| formula | symmetry | system | theory | result | experimental value |
|---|---|---|---|---|---|
| hexagonal GaTe (gallium telluride) | P6_3/mmc | - | HSE06 | calculated band gap 1.47 eV | GaTe (P63/mmc): smallest direct gap 1.45 eV (film, optical transmission) |
| rhombohedral In4SnS8 (stannum indium sulfide) | R3m | p-type carriers | HSE06+SOC | S (600 K, doping 1e+18 cm⁻³) 799 μV/K; S (600 K, doping 1e+19 cm⁻³) 600 μV/K; S (600 K, doping 1e+20 cm⁻³) 402 μV/K; S (600 K, doping 1e+21 cm⁻³) 205 μV/K | - |
| tetragonal RuRh2Pt | P4/mmm | - | rev-vdW-DF2 | enthalpy of formation -0.04 eV atom⁻¹ | - |
| K6InS4 | P63mc | - | r²SCAN+rVV10 | band center ε_3p − E_F of occupied S states -4.18 eV | - |
| trigonal NaBiCoCl6 | P-31c | - | r²SCAN+U+rVV10 | energy above the convex hull 13 meV/atom; density 3.70 g/cm3; formation enthalpy with spin-orbit coupling -1.266 eV atom⁻¹ | - |
| rhombohedral Pt2NiAl3 | R3m | +1% biaxial strain in the (11-20) plane | BLYP | density of states within about 0.2 eV of the Fermi energy 0.455 states/eV per atom | - |
| orthorhombic ErRh3Si2 (101) | Imma | Rh termination above 2 Si | r2SCAN | work function Φ 4.63 eV | - |
| K6Be4O(CO3)6 | R-3 | - | r2SCAN | r²SCAN bandgap excluding SOC 5.51 eV | - |
| monoclinic C4H14Cl4N2Pd | P2_1/c | - | r²SCAN+rVV10 | energy above the convex hull 45 meV/atom; E_coh 3.77 eV atom⁻¹; density 2.21 g/cm3 | - |
| monoclinic ZnCm2TiO6 | P2_1/c | - | r2SCAN | hole effective mass at 7° from the normal to the ab plane 6.4 m_e; hole effective mass along b 14 m_e; m_h* (7° from a) 15 m_e | - |
| K3EuF7 | Cm | - | r2SCAN | effective mass of conduction electrons along a direction inclined 11° to the reciprocal lattice vector a* 35 m_e; effective mass of electrons along the crystallographic b axis 38 m_e; electron effective mass at 11° from the c axis 43 m_e | - |
| RbBS3 | P21/c | - | r2SCAN | enthalpy of formation -0.84 eV atom⁻¹ | - |
| orthorhombic TiIrSi | Pnma | - | PBEsol+DMFT | largest lasting magnetic moment of any d shell in the paramagnetic regime 0.190 μ_B; largest instantaneous d-shell moment m_inst 1.604 μ_B; QP mass enhancement 1.144 | - |
| Ba7Sn(BO3)6 | R-3 | - | r2SCAN | u_rms of Ba along c at 298 K 0.097 angstrom; rms vibrational amplitude of barium in a direction perpendicular to c at 298 K 0.100 angstrom; u_rms of Sn along c at 298 K 0.068 angstrom; rms vibrational amplitude of tin in a direction perpendicular to c at 298 K 0.074 angstrom; u_rms of B along c at 298 K 0.085 angstrom; rms vibrational amplitude of boron in a direction perpendicular to c at 298 K 0.090 angstrom | - |
| cubic Sr2AlNbO6 (strontium aluminum niobate) | Fm-3m | conduction electrons | r²SCAN+SOC | S (900 K, doping 1e+18 cm⁻³) -798 μV/K; S (900 K, doping 1e+19 cm⁻³) -600 μV/K; S (900 K, doping 1e+20 cm⁻³) -402 μV/K; S (900 K, doping 1e+21 cm⁻³) -212 μV/K | - |
| tetragonal NbMo4Cr | P4/mmm | - | r2SCAN | spectral extent of optical hyperbolicity 0.00 eV; interband ε_2 averaged over 800–2500 nm 50 | - |